Experiment gives unstrained Ba2Tl2O5 (Pnma) a volume of 18.17 Å³/atom (diffraction).
Q: What does PET-MAD-S 1.6 (machine-learned potential) give for Ba2Tl2O5 (space group #46) (ε_biax = +2.4% in the (001) plane)?
A: The cell volume per atom is 18.7 Å³ per atom.

Experimentally, ZnGa2O4 (Fd-3m) has an electronic permittivity of 3.78 (single crystal, infrared ellipsometry) and a refractive index of 1.948 (spinel, single crystal, at 600 nm, ellipsometry).
Task: estimate the r2SCAN+D3(BJ)-ATM result for spinel ZnGa2O4 (space group Fd-3m).
Answer: lowest zone-centre optic mode frequency (negative when imaginary) 133.9 1/cm, ε_∞ (isotropic average) 3.835, directionally averaged long-wavelength refractive index 1.958 and birefringence Δn (n_e − n_o) 0.000

Q: What does r2SCAN+rVV10 give for the (001) surface of Ag2HgSiSe4 (space group I-4) (remark: from the mean of two faces 0.9 eV apart; a learned potential puts a cut that couldn't be used 0.13 J/m² lower)?
A: The surface ionisation potential from a semi-local functional is 4.97 eV and the surface electron affinity χ from a semilocal functional is 4.18 eV.

Task: estimate the r2SCAN+rVV10 result for the cubic indium phosphide (110)/orthorhombic Si2CN4 (100) interface.
Answer: work of interfacial separation 0.99 J m-2, shortest film–substrate distance 1.71 Å and interfacial dipole shift -0.92 eV